AgCuTl₂S₄ (#121) (+3.6% equibiaxial strain in (001)) was studied in PET-MAD-S 1.6 (machine-learned potential), where its energy relative to the unstrained cell equals 8.932 meV/atom and its mean in-plane stress, positive in tension equals 1.643 GPa.
Rb₅AuO₂Te (#123) was studied in r²SCAN + SOC, where its valence spin splitting equals 0.00 meV, its valence spin splitting coefficient α equals 0.00 eV Å, its conduction spin splitting equals 0.00 meV and its conduction spin splitting coefficient α equals 0.00 eV Å.
KInTe (#63) was studied in optB88-vdW (remark: doubtful: it includes the strain energy of another functional's geometry), where its formation energy equals -0.73 eV per atom.
Within DFT (r2SCAN), La₂FeIr₄Ge₃ (#115) is found to have a sizes of spin moments (with spin-orbit coupling, Fe) of 3.04 μB.
Within r²SCAN with HSE06 band edges, a Si_P center in CaAgP (#189) (Wyckoff 1a (0, 0, 0), at the chemical potential limit that most favors the defect) is found to have a formation energy with Fermi level at valence band top (charge 0) of 0.62 eV and a formation energy with Fermi level at valence band top (charge -1) of 0.65 eV.
Within hybrid DFT (HSE06), holes in KErS2 (R-3m) is found to have a Seebeck coefficient at 300 K (doping 1e+18 per cm³) of 558 μV/K, a Seebeck coefficient at 300 K (doping 1e+19 per cm³) of 361 μV/K, a Seebeck coefficient at 300 K (doping 1e+20 per cm³) of 178 μV/K and a Seebeck coefficient at 300 K (doping 1e+21 per cm³) of 42 μV/K.
Within DFT (r2SCAN), CaPtAs (I41md) is found to have an absorption of a small sphere in water (400 to 700 nm) of 23 μm²/μm³ and an absorption of a small sphere in water (700 to 1350 nm) of 9.3 μm²/μm³.
rhombohedral BiAlO3 (R3c) was studied in DFT (PBEsol), where its density equals 8.573 g/cm³, its mean distance to the nearest neighbour equals 1.974 Å, its lattice constant a equals 5.363 Å, its lattice constant c equals 13.25 Å and its mean distance from the Al site to its 6 nearest neighbours equals 1.923 Å. Experimentally, it has a density of 8.201 g/cm³ (perovskite, from unit-cell volume) and a = 5.375, c = 13.391 Å (powder).
Rb₃KRh₂O₆ (#12) was studied in DFT (r2SCAN), where its electron mass (along b) equals 28 m_e.
Within PBE0, Mg₆SeTe₅ (#146) is found to have a theoretical smallest direct gap of 3.830 eV.
CaFe₂Si₂ (#139) (+2% strain applied along the [100] axis) was studied in DFT (r2SCAN), where its net magnetic moment equals 0.82 μB per atom.
Negative charge carriers (e⁻) in Cd₂SnSiAs₄ (#121) was studied in r²SCAN + SOC (remark: The undoped crystal's own electrons and holes change the coefficient by 10 μV/K or more up to 10¹⁹ per cm³ at 300 K, up to 10¹⁹ at 600 K and up to 10²⁰ at 900 K, and the second set's often at heavier doping and lower temperature too. Those values hang on the gap, and on giving electrons and holes the same relaxation time. r2SCAN usually makes a gap too narrow), where its highest power factor over relaxation time (300 K) equals 4.6 ×10¹⁰ W/(m K² s), its highest power factor over relaxation time (600 K) equals 16 ×10¹⁰ W/(m K² s) and its highest power factor over relaxation time (900 K) equals 36 ×10¹⁰ W/(m K² s).
Te on I's site in Tc3Se4I (P21/c) (in the growth that favours it most) was studied in r²SCAN+rVV10 with HSE06 band edges, where its formation energy with Fermi level at valence band top (charge +1) equals 0.09 eV, its formation energy with Fermi level at valence band top (charge 0) equals 0.09 eV and its formation energy with Fermi level at valence band top (charge -1) equals 1.14 eV.
Within HISS, a free-standing 2D crystal of RhTeBr (#156) (3 monolayers) is found to have a theoretical band gap of 1.26 eV.
Li₂BaTe₂ (#139) was studied in r²SCAN+rVV10, where its volume equals 28.2 Å³ per atom.
Eu₂ZnSi₂O₇ (#113) was studied in DFT (r2SCAN), where its volume equals 13.7 Å³ per atom.
a D019 GdAl₃(202̄1) slab was studied in DFT (r2SCAN), where its work function equals 4.00 eV.
Within DFT (r2SCAN), a Vac_O⁰ center in Mg₂Al₄Si₅O₁₈ (#66) (lattice site 8l, (x, y, z) = (0.08, 0.66, 0), oxygen-rich environment) is found to have a formation energy of 5.98 eV.
Ca₂HgO₂Cl₂ (#12) was studied in hybrid DFT (HSE06), where its theoretical band gap equals 4.94 eV.
Within DFT (r2SCAN), CaCu₂In₂ (#12) is found to have a volume of 21.1 Å³ per atom.
Within DFT (r2SCAN), Ag₂BiF₆ (#31) is found to have a sizes of spin moments (with spin-orbit coupling, Ag) of 0.32 μB.
TiCoAgCu (P4mm) was studied in PET-OMat-S (machine-learned potential), where its lowest optical phonon at the zone centre (negative if imaginary) equals 120.6 cm⁻¹.
In0.125Al0.5Ga0.375As/In0.4375Al0.5625As0.0625P0.9375 on GaAs0.9375P0.0625(001) was studied in HSE06 + SOC, where its electron barrier from the first layer into the second equals -0.227 eV, its hole barrier from the first layer into the second equals 0.530 eV, its theoretical first layer's gap equals 1.847 eV and its theoretical second layer's gap equals 2.151 eV.
La₂NiPd₄Ga₃ (#115) was studied in DFT (r2SCAN), where its unscreened plasma energy of free electrons equals 4.20 eV, its least unscreened plasma energy over polarisations equals 2.89 eV, its lowest plasmon equals 11.53 eV, its plasmonic quality −ε1/ε2 at 633 nm equals 0.67, its sunlight absorbed by an opaque piece equals 36 % and its daylight through a 10 nm film equals 36 %.